First-principles data

1. SrP<sub>3</sub>N<sub>6</sub>H (#14): DFT-r2SCAN occupation n_3p per P atom 1.5, occupied P 3p band center relative to the valence band maximum -6.79 eV, occupation n_2p per N atom 4.5, occupied N 2p band center relative to the valence band maximum -3.47 eV, occupation n_1s per H atom 0.4, occupied H 1s band center relative to the valence band maximum -7.49 eV
2. CrOBr (Pmmn): r²SCAN+U+rVV10 in-plane electron effective mass 1.3 m₀, electron DOS mass m<sub>de</sub> 1.6 m₀, effective density of states in the conduction band at room temperature 5.1e+19 cm^-3, spacing of the two lowest conduction bands in the spin channel of the CBM 0.25 eV, energy offset to the CBM of the other spin channel 1.17 eV, effective mass (holes) 1.1 m₀
3. Co5Ge (R32): DFT-r2SCAN net magnetization 1.4 Bohr magnetons per atom
4. calcium dioxide, (001)-oriented slab, about 14 Å thick, with Ba for the outermost Ca: HISS theoretical lowest direct bandgap 2.914 eV
5. yttrium zirconate (#4): DFT-HSE06 theoretical VBM–CBM gap 5.8 eV
6. SC16 gallium(III) arsenide (#205), +3% uniaxial strain along [001]: DFT-HSE06 theoretical VBM–CBM gap 0.0 eV; vs observed: unstrained GaAs (F-43m): band gap 1.42 eV (296 K, photoluminescence peak)
7. tetragonal GeO<sub>2</sub>(110) on hexagonal YCuO<sub>2</sub>(11-20): r²SCAN+rVV10 separation work 1.01 J/m^2, shortest distance across the interface 2.42 Å, interface dipole potential step ΔV 0.972 eV
8. Sc<sub>3</sub>Pd<sub>2</sub>PtIn<sub>3</sub> (#189): DFT-r2SCAN occupation n_5s per In atom 1.2, occupied In 5s band centre relative to E<sub>F</sub> -5.94 eV, occupation n_5p per In atom 2.4, occupied In 5p band centre relative to E<sub>F</sub> -2.66 eV